First-principles data

- Am3Bi (P63/mmc): r2SCAN+rVV10 electrons per atom (filled shells, Bi 6p) 3.2, band centre from the Fermi level (filled shells, Bi 6p) -2.92 eV
- Sr2Pd3AsP2 (Immm): DFT-r2SCAN volume 19.8 Å³ per atom
- Ca(OH)2 (P-3m1), holes: HSE06 with spin–orbit coupling Seebeck coefficient at 900 K (doping 1e+18 per cm³) 846 μV/K, Seebeck coefficient at 900 K (doping 1e+19 per cm³) 647 μV/K, Seebeck coefficient at 900 K (doping 1e+20 per cm³) 450 μV/K, Seebeck coefficient at 900 K (doping 1e+21 per cm³) 258 μV/K
- tetragonal NbRuPt₂ (P4/mmm, No. 123): DFT (LDA) energy of formation -0.56 eV per atom
- NiRh3Ga2 (P-3m1), (10-10) surface, ending in half a plane of NiRh over RhGa: DFT-r2SCAN work function 4.52 eV
- hexagonal K₃CmSi₂O₇ (P6₃/mmc, No. 194): DFT-HSE06 theoretical least direct gap 4.77 eV, theoretical band gap with spin-orbit coupling 4.08 eV
- tetragonal Al₂SiTe (I4̄2d, No. 122), Te antisite on the Al site: r2SCAN+rVV10 with HSE06 band edges transition level above valence band (+1/0) 0.32 eV, transition level below conduction band (+1/0) 1.26 eV, transition level above valence band (0/-1) 0.89 eV, transition level below conduction band (0/-1) 0.69 eV
- trigonal Ti₃MoGa₂C₂ (P3m1, No. 156): DFT-r2SCAN reflectance (450 nm) 50 %, reflectance (550 nm) 51 %, reflectance (633 nm) 49 %, reflectance (650 nm) 50 %
- tetragonal MgFeSi₄O₁₀ (P4/ncc, No. 130): DFT-HSE06 theoretical band gap 4.42 eV
- monoclinic C₂H₁₂ClNNa₂O₈P₂ (P2₁/m, No. 11): DFT-HSE06 theoretical layer band gap 5.82 eV
- Ca3CoScO6 (R-3c), at 600 K: r2SCAN+U median speed (heat carriers along the best direction) 3.3 km/s, median lifetime (heat carriers along the best direction) 1.6 ps
- orthorhombic CaNiFeO(PO₄)₂ (Pnma, No. 62): r2SCAN+U energy above hull 45 meV/atom, density 3.64 g/cm³
- hexagonal Mg₃BN₃, (0001) in-plane biaxial strain of +1.5%, no out-of-plane cell relaxation: rVV10 (remark: without LO-TO splitting) top optical phonon 1770 cm⁻¹
- ilmenite-type NiMnO₃, start: r²SCAN: G0W0@r2SCAN band gap by G0W0 from r2SCAN 2.42 eV, least direct gap within one spin by G0W0 from r2SCAN 2.48 eV, splitting of the conduction edge between the spins by G0W0 from r2SCAN 0.10 eV, splitting of the valence edge between the spins by G0W0 from r2SCAN 0.28 eV [measured: NiMnO3 (rhombohedral, R-3): band gap 2.2 eV (nanostructure, UV-visible absorption)]
- tetragonal VMo₂O₆ (P4₂/mnm, No. 136): DFT-r2SCAN density 5.89 g/cm³, energy above competing phases 29 meV/atom, cohesive energy 5.91 eV/atom
- rhombohedral CuSn₂SeS₃ (R3̄m, No. 166): DFT-r2SCAN interband ε2 (0.5 eV) 2.6, interband ε2 (0.75 eV) 0.92, interband ε2 (1 eV) 0.68, interband ε2 (1.25 eV) 1.5, interband ε2 (1.5 eV) 3.9, interband ε2 (2 eV) 5.2
- Lu₀.₆₅Bi₀.₃₅VO₄ (I4₁/a, No. 88), disordered solid solution: DFT-r2SCAN mixing energy 5.6 meV/atom, interaction parameter 0.146 eV per shared site, density 7.09 g/cm³, volume above Vegard's law 0.0 %
- orthorhombic FeNiB₂ (Amm2, No. 38): DFT-r2SCAN states at the Fermi level per eV per atom of its element (Fe 3d) 0.55, states at the Fermi level per eV per atom of its element (Ni 3d) 0.29, states at the Fermi level per eV per atom of its element (B 2p) 0.11
- hexagonal LaNpBr₆ (P6̄, No. 174): r2SCAN+U energy above hull 1 meV/atom, density 5.67 g/cm³
- triclinic AgC₂S₂O₆F₆ (P1̄, No. 2): r2SCAN+rVV10 energy of formation -1.38 eV per atom
- monoclinic YSc₂O₄ (Pm, No. 6): DFT-r2SCAN bulk modulus 166 GPa
- orthorhombic Ag₂SnS₂Te (Cmc2₁, No. 36), (100) facet, slab thickness = 12.3 Å: SevenNet-0 (machine-learned potential) surface energy 0.12 J/m²
- monoclinic LiTeO₂Cl (P2₁/m, No. 11): r2SCAN with spin–orbit coupling valence spin splitting 0.00 meV, valence spin splitting coefficient α 0.00 eV Å, conduction spin splitting 0.00 meV, conduction spin splitting coefficient α 0.00 eV Å
- Hf₂Ge₀.₇₅Si₀.₂₅ (I4/mcm, No. 140), disordered solid solution: DFT-r2SCAN volume 19.0 Å³ per atom
- YPdAl (Pnma): r2SCAN with the coupling to phonons Sommerfeld coefficient γ in r2SCAN, with any correction for spin-orbit coupling 4.40 mJ/(mol K²)
- orthorhombic KAuSe (Cmcm, No. 63): DFT-HSE06 lowest optical phonon at the zone centre (negative if imaginary) 18.64 cm⁻¹
- C10H8Cl2Fe (C2/c): r2SCAN+rVV10 elastic constant (C46) 0.5 GPa
- monoclinic Mg(HSeO₃)₂·4H₂O (C2/c, No. 15): r2SCAN+rVV10 highest phonon frequency 3525 cm-1, mean phonon frequency 945 cm-1, Debye temperature of the mean phonon frequency 1813 K, widest phonon gap 1148 cm-1, zero point energy 175.7 meV/atom, isochoric specific heat at 298 K 0.858 J/(g K)
- tetragonal NiGaCrO₄ (P4₁22, No. 91): r2SCAN+U electron density of states mass 1.1 m_e, effective density of conduction states at 300 K 2.7e+19 per cm³, distance to the next conduction band of its spin 0.02 eV, hole mass 14 m_e, hole density of states mass 20 m_e, effective density of valence states at 300 K 2.3e+21 per cm³
- M'-type LuTaO₄, +1% biaxial strain parallel to (100): HSE06+BSE (remark: doubtful) binding energy of the lowest direct exciton 1.077 eV, energy of the lowest bright exciton 5.193 eV, refractive index at 589 nm with excitons 2.196
- monoclinic C₂₆H₃₉Cl₂N₂O₄Y (C2, No. 5): r2SCAN+rVV10 energy above hull 178 meV/atom, cohesive energy 4.61 eV/atom, density 1.52 g/cm³
- tetragonal BiCuOSe (P4/nmm, No. 129): r2SCAN with spin–orbit coupling (remark: The undoped crystal's own electrons and holes change the coefficient by 10 μV/K or more up to 10¹⁸ per cm³ at 300 K, up to 10²⁰ at 600 K and up to 10²⁰ at 900 K, and the second set's often at heavier doping and lower temperature too. Those values, of which some even have their sign reversed, hang on the gap, and on giving electrons and holes the same relaxation time. r2SCAN usually makes a gap too narrow. HSE06 gives these bands a gap of 0.72 eV) undoped Seebeck coefficient with scattering by density of states (300 K) -317 μV/K, undoped Seebeck coefficient with scattering by density of states (600 K) -144 μV/K, undoped Seebeck coefficient with scattering by density of states (900 K) -109 μV/K